DFT results

compound & space group & theory & result & experimental value \\
\hline
triclinic C$_{10}$H$_{8}$Cl$_{3}$NOS & P-1 & r2SCAN+rVV10 & formation energy relative to the convex hull 295 meV atom⁻¹; cohesive energy 4.74 eV atom⁻¹; density 1.71 g/cc & - \\
brunogeierite (Fe$_{2}$GeO$_{4}$) & - & rev-vdW-DF2 & average volume per atom 11 Å3/atom & volume 10.63 Å³/atom (diffraction) \\